First-principles data

Al2Si [P21/m] by r2SCAN meta-GGA => volume 17.7 Å³/atom
beta-AuSe by rev-vdW-DF2 => volume 23.3 Å³/atom [experiment: volume 23.02 Å³/atom (diffraction)]
Gd4Pd3PtBi4 [No. 215] by r2SCAN meta-GGA => volume 25.4 Å³/atom
Ga4NP2As [No. 121] by vdW-DF-cx => volume 18.1 Å³/atom
Mn4FeRh5 [P4/mmm] by r2SCAN meta-GGA => volume 13.8 Å³/atom
TaNb2N3 [Immm], at 3 GPa by r2SCAN meta-GGA => volume 10.7 Å³/atom
WC-type NbN, under uniaxial strain of -1% in the [11-20] direction by DFT (PBEsol) => volume 10.6 Å³/atom [experiment: unstrained NbN (P-6m2): volume 10.44 Å³/atom (diffraction)]
LiScAlBiO6 [R3], +1.5% uniaxial strain along [1-100] by AM05 => volume 11.3 Å³/atom
Ti3Se [No. 63] by r2SCAN meta-GGA => volume 16.3 Å³/atom
Y3Zn2Ga [P4/mmm] by DFT (PBEsol) => volume 21.9 Å³/atom
In5Al2As4Sb3 [No. 160] by DFT (PBEsol) => volume 29.3 Å³/atom
Ga7NP6 [I-4m2] by r2SCAN+rVV10 => volume 18.6 Å³/atom